First-principles data

## (100)-oriented CdHg₂Se₂Te surface [Cmc2₁, no. 36], 19.8 Å film
DFT (LDA) results
remark: doubtful: it includes the strain energy of another functional's geometry
E_surf: 0.25 J m-2

## CuGa(S₁₋ₓSeₓ)₂ (x = 0.75) [I4̄2d, no. 122], configurationally random alloy
DFT-HSE06 results
calculated energy gap including spin-orbit interaction: 1.50 eV
calculated band gap bowing parameter: 0.15 eV
measured: undoped CuGaS0.5Se1.5 (alloy, I-42d): band gap = 1.87 eV (experimental value quoted from Samanta)

## bismuth gallium oxide Bi₃Ga₅O₁₂ [Ia3̄d, no. 230], Bi antisite on the Ga site, site 16a at 0 0 0
r²SCAN with HSE06 band edges results
remark: further charges may be stable
E(+2/0) - E_VBM: 1.45 eV
E_CBM - E(+2/0): 2.96 eV

## ZnTeSe₂ [C2/m, no. 12]
vdW-DF3-opt2 results
enthalpy of formation: -0.20 eV/atom

## strontium ruthenium rhodium silicide Sr₂RuRhSi₂ [P4̄m2, no. 115]
DFT-r2SCAN results
4d-projected local density of states at the Fermi level per eV per strontium atom: 0.50
4d-projected local density of states at the Fermi level per eV per ruthenium atom: 0.39
4d-projected local density of states at the Fermi level per eV per rhodium atom: 0.19
3p-projected local density of states at the Fermi level per eV per silicon atom: 0.24

## calcium lanthanum cobalt oxide CaLaCoO₄ [I4mm, no. 107]
r²SCAN+U shifted to the HSE06 gap results
direct absorption onset at α = 1 μm⁻¹: 3.17 eV
calculated onset energy in excess of the band gap Eg: 0.40 eV
direct absorption onset at α = 10 μm⁻¹: 3.47 eV
direct contribution to the absorption coefficient at 589 nm: 0.00 per μm
ideal solar cell efficiency η (thickness L = 0.5 μm, direct absorption): 2.7 %

## Pb2TeSe [R-3m]
DFT-HSE06 results
calculated energy band gap: 1.00 eV
measured: PbSe0.5Te0.5 (alloy, Fm-3m): band gap = 0.3 eV (300 K, optical gap)

## HfRhNiSn intermetallic [F4̄3m, no. 216]
DFT-r2SCAN results
enthalpy of formation: -0.62 eV/atom

## a-Se-Ge-Te-Sb (30 at.% Ge, 18 at.% Te and 15 at.% Sb, balance Se)
r²SCAN+rVV10 results
remark: a learned potential made the glass
electronic contribution to the dielectric constant: 13.1
static relative permittivity: 27.4

## sodium uranium vanadium oxide Na₂UV₂O₆ [C2/m, no. 12]
r²SCAN+U results
μ_U: 1.09 μ_B
μ_V: 1.83 μ_B

## ordered MoS₁.₂₅Se₀.₇₅ [Cm, no. 8]
HSE06+D3(BJ) results
calculated min. direct gap: 1.782 eV

## indium vanadium oxide InVO₂ [R3̄m, no. 166], +3% shear strain between [0001] and [1-100]
HSE03 results
net magnetic moment μ: 0.50 μ_B/atom

## barium copper germanide Ba₂Cu₃Ge₅ [Ibam, no. 72]
DFT-r2SCAN results
mean Bader atomic volume of barium: 24.4 Å3
mean Bader atomic volume of copper: 16.2 Å3
mean Bader atomic volume of germanium: 21.4 Å3

## stannite copper magnesium tin sulfide, N substitutional on S, in the growth that favours it most
r²SCAN with HSE06 band edges results
ΔEf(q = 0) with the Fermi energy at the VBM: 3.17 eV
ΔEf(q = -1) with the Fermi energy at the VBM: 3.38 eV

## Ca₂La₅Y intermetallic [I4/mmm, no. 139]
DFT-r2SCAN results
mean Bader atomic volume of calcium: 24.5 Å3
mean Bader atomic volume of lanthanum: 45.1 Å3
mean Bader atomic volume of yttrium: 31.2 Å3

## LaNiBC [P4₁, no. 76]
DFT-PBE results
average volume per atom: 14.5 A^3/atom